DFT results

| formula | space group | system | theory | remark | result | experiment |
|---|---|---|---|---|---|---|
| Pd4ZrHf2As4 | Pm | - | DFT (r2SCAN) | - | occupation n_5d per Hf atom 3.0; Hf 5d-band center vs. EF (occupied states) -3.24 eV; occupation n_4d per Zr atom 3.0; Zr 4d-band center vs. EF (occupied states) -3.01 eV; occupation n_4d per Pd atom 9.2; Pd 4d-band center vs. EF (occupied states) -3.75 eV | - |
| YSrSb | I4/mmm | - | r²SCAN+rVV10 | - | elastic tensor component C11 67.8 GPa; elastic tensor component C12 23.3 GPa; elastic tensor component C13 28.2 GPa; elastic tensor component C33 86.6 GPa; elastic tensor component C44 24.3 GPa; elastic tensor component C66 37.8 GPa | - |
| Ca2P2Se6 | P21/c | - | r²SCAN with spin–orbit coupling | - | spin-orbit-induced spin splitting in the valence band 0.00 meV; VB spin-splitting coefficient α 0.00 eV Å; conduction-band spin splitting 0.00 meV; coefficient α of the linear-in-k spin splitting in the conduction band 0.00 eV Å | - |
| ZnTi2N MAX phase | - | - | r²SCAN+rVV10 | - | electronic density of states near the Fermi level (within about 0.2 eV) 0.490 states/eV per atom | - |
| SnAg2BaS4 | I222 | - | DFT (r2SCAN) | - | lattice parameter along the a axis 6.859 Å; lattice parameter b 7.230 Å; lattice parameter c 8.196 Å; mass per unit volume 4.902 g/cc; mean NN distance 2.537 Å | a = 6.854, b = 7.127, c = 8.117 Å (diffraction, on the paper's own axes), density = 4.99 g/cm³ (orthorhombic, single crystal, X-ray density) |
| Al3Cu2NiScY2 | Amm2 | - | DFT (r2SCAN) | - | bandwidth of hyperbolic dispersion 0.00 eV; interband ε2 averaged over 800–2500 nm 29 | - |
| Cd4SeS3 | R3m | negative charge carriers (e⁻) | r²SCAN with spin–orbit coupling | - | Seebeck coefficient S at T = 600 K and doping concentration 1e+18 cm⁻³ -338 uV/K; Seebeck coefficient S at T = 600 K and doping concentration 1e+19 cm⁻³ -158 uV/K; Seebeck coefficient S at T = 600 K and doping concentration 1e+20 cm⁻³ -50 uV/K | - |
| K2Te2 | P-62m | - | r²SCAN+rVV10 | - | energy separation between the two highest valence bands 0.00 eV | - |
| PdTiSi | Pnma | Pt-on-Pd substitution (Pt_Pd), substitution level 1/8 | SevenNet-l3i5 (machine-learned potential) | - | energy of substitution -0.48 eV | - |
| K4Cu4OCl10 | C2/c | - | DFT (r2SCAN) | - | elastic shear modulus 6.9 GPa; modulus of elasticity 18.2 GPa; Poisson's ratio σ 0.32; mass per unit volume 2.74 g/cc; modulus of hydrostatic compression 16.6 GPa; universal anisotropy index (5G_V/GR + KV/KR − 6) 0.55 | density = 2.72 g/cm³ (ponomarevite, calculated from X-ray cell) |
| Ba2GeSi | Amm2 | - | DFT (r2SCAN) | - | avg. Bader charge (Ba) 1.13 e; avg. Bader charge (Ge) -1.18 e; avg. Bader charge (Si) -1.07 e | - |
| ScAsO4 | Cmcm | - | r²SCAN shifted to the HSE06 gap | - | refractive index in the long-wavelength limit 1.81; high-frequency dielectric constant 3.26; refractive index at a wavelength of 589 nm 1.83; double refraction at long wavelengths 0.084; Δn at 589 nm 0.090; Abbe number Vd 47 | - |
| Ba3Mn2O8 | R-3m | Ba and Mn on each other's sites, charge: 0 | r²SCAN+U | - | formation energy of a pair of neighbouring anti-site defects 7.30 eV | - |
| Sr5Au6 | Cmmm | - | DFT (r2SCAN) | - | DOS at EF 0.41 per eV per atom | - |
| Hf3S4 | Cmmm | - | DFT (r2SCAN) | - | Hf-5d N(EF) per eV per Hf atom 0.75; S-3p N(EF) per eV per S atom 0.084 | - |
| single-layer arsenene/ZrC(100) | - | - | r²SCAN+rVV10 with HSE06 band edges | this method failed a lab check: a barrier's change between two contacts, against spectra | n-type Schottky barrier height 0.606 eV; p-type Schottky barrier height 1.499 eV | - |
| FeSb2Se4 | C2/m | - | r²SCAN+rVV10 | - | formation energy per atom -0.28 eV atom⁻¹ | - |
| Pd2CoFe | P3m1 | - | DFT (PBEsol) | - | net magnetic moment μ 1.28 Bohr magnetons per atom | - |
| Y2Au3Al4Si2 | Cmmm | - | DFT (r2SCAN) | - | spectral position of the reflectivity minimum 480 nm; reflectance at the local minimum of the reflection spectrum 42 % | - |
| La2SrO4 | Cmcm | - | DFT (r2SCAN) | - | La quadrupolar coupling magnitude 68.8 MHz; position of the highest-frequency peak in the lanthanum NQR spectrum 13.9 MHz | - |
| CaMnO4B | Pnma | - | r²SCAN+U | - | width of the fully spin-polarized energy window below the VBM 1.54 eV; opposite-spin conduction band edge above the CBM 1.05 eV | - |
| Ag2GeO3 | P212121 | - | DFT (r2SCAN) | - | u_rms(Ag) along a at 298 K 0.120 Å; rms displacement of Ag along the b axis at 298 K 0.127 Å; square root of the c-axis mean-square displacement (MSD) of Ag at 298 K 0.129 Å; u_rms(Ge) along a at 298 K 0.096 Å; rms displacement of Ge along the b axis at 298 K 0.098 Å; square root of the c-axis mean-square displacement (MSD) of Ge at 298 K 0.095 Å | - |
| NH4CaCl3 | Pmc21 | - | hybrid DFT (HSE06) | - | computed smallest direct band-gap energy Eg,dir 6.44 eV; computed band gap in the presence of spin-orbit coupling 6.43 eV | - |
| Pt3NiLa2Sb4 | P-4m2 | - | DFT (r2SCAN) | - | La-5d N(EF) per eV per La atom 0.38; La-4f N(EF) per eV per La atom 0.075; Ni-3d N(EF) per eV per Ni atom 0.54; Pt-5d N(EF) per eV per Pt atom 0.17; Sb-5s N(EF) per eV per Sb atom 0.025; Sb-5p N(EF) per eV per Sb atom 0.21 | - |